1. Ruddlesden–Popper Ba<sub>3</sub>Sn<sub>2</sub>O<sub>7</sub>: r2SCAN static dielectric constant 17.2
2. CsO<sub>3</sub>Br (space group R3m): HSE06 calculated band gap 5.69 eV
3. Hf<sub>4</sub>Zr<sub>2</sub>Ni<sub>3</sub> (space group I4/mcm): PBE density 10.89 g/cm³, energy above competing phases 5 meV/atom, cohesive energy 6.15 eV/atom, states at Fermi level 1.01 per eV per atom
4. MgZnO2 (space group P-4m2): SCAN volume 11.7 Å³/atom
5. NiAuSb<sub>2</sub> (space group P-3m1): r2SCAN net magnetic moment 0.00 μB/atom
6. Ba<sub>2</sub>Pd<sub>3</sub>O<sub>4</sub>Br<sub>2</sub> (space group I4/mmm): r2SCAN (remark: the magnetic order is undecided) net magnetic moment 0.03 μB/atom
7. Tl<sub>3</sub>PS<sub>4</sub> (space group R3m): r2SCAN energy above competing phases 25 meV/atom
8. Na4ClF5 (space group R-3m): HSE06 calculated band gap 3.91 eV
9. MgPdAl (space group P-62m): r2SCAN share of sunlight that a flat surface absorbs 28 %, plasmonic quality −ε1/ε2 at 532 nm 0.92, reflectance at 532 nm 66 %, transmittance of daylight through a film 10 nm thick 32 %
10. Gd<sub>2</sub>UO<sub>4</sub>N (space group R3m): r2SCAN (remark: the magnetic order is undecided) net magnetic moment 0.00 μB/atom
11. As<sub>2</sub>Se<sub>3</sub> (space group R-3m), temperature: 600, doping: 20: a constant relaxation time in r2SCAN with spin-orbit coupling Seebeck coefficient with 10²⁰ electrons per cm³ at 600 K from the bands alone -163 μV/K, Seebeck coefficient with 10²⁰ holes per cm³ at 600 K from the bands alone 222 μV/K
12. SrCd<sub>2</sub>As<sub>2</sub> (space group C2/m): PBEsol lattice constant a 7.689 Å, lattice constant b 4.447 Å, lattice constant c 7.338 Å, density 6.120 g/cm³, mean distance to the nearest neighbour 2.797 Å, mean distance from Sr to its 6 nearest neighbours 3.145 Å
13. Cs2PdI2Br2 (space group Cmmm): r2SCAN+rVV10 density 4.28 g/cm³, energy above competing phases 52 meV/atom, cohesive energy 2.94 eV/atom
14. EuZn<sub>2</sub>Sb<sub>2</sub> (space group P-3m1): r2SCAN+rVV10 volume 25.9 Å³/atom
15. WMoS<sub>2</sub>Se<sub>2</sub> (space group P3m1), substitutional niobium on the tungsten site, 1 in 4: PBE+D3(BJ) calculated gap between filled and empty levels 0.000 eV, calculated widest gap near the Fermi level 0.202 eV; vs lab value: WMoS2Se2 (alloy, P63/mmc): optical gap = 1.74 eV (nanostructure, UV-Vis absorbance)
16. MgB<sub>2</sub>N<sub>2</sub> (space group P6<sub>3</sub>/mmc): r2SCAN density 3.41 g/cm³, cohesive energy 5.44 eV/atom
17. Au2AgIn (space group P3m1): PBEsol lowest optical phonon at the zone centre (negative if imaginary) 47.98 cm⁻¹, resistivity from phonons at 300 K (in the basal plane) 9.863 μΩ cm, resistivity from phonons at 300 K (along c) 8.155 μΩ cm, electron-phonon coupling constant λ 0.329, electrons' mean free path at 300 K 14.89 nm
18. TiBeB (space group P-6m2), no spin: r2SCAN density 3.86 g/cm³, cohesive energy 5.47 eV/atom, states at Fermi level 0.345 per eV per atom
19. RuCuAl<sub>4</sub> (space group I422): SevenNet-l3i5 (machine-learned potential) lowest optical phonon at the zone centre (negative if imaginary) 108.8 cm⁻¹
20. Lu<sub>2</sub>Os<sub>2</sub>Rh<sub>3</sub>B<sub>4</sub> (space group Fmmm): r2SCAN formation energy -0.67 eV/atom
21. B20 PtGa: LDA density of states within about 0.2 eV of the Fermi level 0.201 states/eV per atom
22. LaNiC<sub>2</sub> (space group Amm2): r2SCAN resistivity at 300 K of a square wire 8 nm wide in r2SCAN 72.1 μΩ cm
23. defect chalcopyrite ZnGa2S4 (space group I-4): at 0 K, r2SCAN+rVV10 largest clamped Pockels coefficient r 2.77 pm/V, clamped n³r in the best direction 36.4 pm/V, largest clamped n³r over the permittivity along the field 4.27 pm/V
24. Ca<sub>2</sub>ZnN<sub>2</sub> (space group I4/mmm): TPSS hole mass (harmonic mean over directions) 0.782 m_e
25. Ca<sub>3</sub>BN<sub>3</sub> (space group P4/mmm): PBEsol on HSE06 bands + spin-orbit coupling electron mobility at 300 K (mean over directions) 109.0 cm²/(V s), electron mobility at 300 K (in the basal plane) 95.63 cm²/(V s), electron mobility at 300 K (along c) 135.7 cm²/(V s), electron mobility at 300 K (in the strained plane, on average) 95.63 cm²/(V s), electron mobility at 300 K (normal to the strained plane) 135.7 cm²/(V s)
26. CsIrS2 (space group R-3m): HSE06 calculated band gap 2.27 eV
27. FeGaCl<sub>6</sub> (space group R3), 2D form, 1 layer: rev-vdW-DF2 (remark: doubtful: the cells may be in different spin or electronic states, so their differences needn't come from the stated change) cleavage energy 0.17 J/m2
28. EuZnAsF (space group P4/nmm): r2SCAN density 6.95 g/cm³, energy above competing phases -17 meV/atom, cohesive energy 3.92 eV/atom
29. LiNdS<sub>2</sub> (space group I4<sub>1</sub>/amd): r2SCAN formation energy -2.05 eV/atom
30. WGeV (space group I4mm): PBEsol elastic constant C13 162.3 GPa, elastic constant C33 386.6 GPa, elastic constant C44 75.98 GPa, Drude plasma energy (mean over directions) 5.166 eV, Drude plasma energy (in the basal plane) 4.503 eV, Drude plasma energy (along c) 6.286 eV
31. PbAl<sub>2</sub>I<sub>2</sub>Br<sub>6</sub> (space group C2/m): r2SCAN field gradient Vzz at I 52.50 10²¹ V/m², asymmetry η of the gradient at I 0.07, frequency of ¹²⁷I's highest NQR line 261.8 MHz
32. Tl2FeIF4 (space group Amm2): r2SCAN (remark: or more) electron mass in the heaviest direction 50 mₑ, hole mass in the heaviest direction 50 mₑ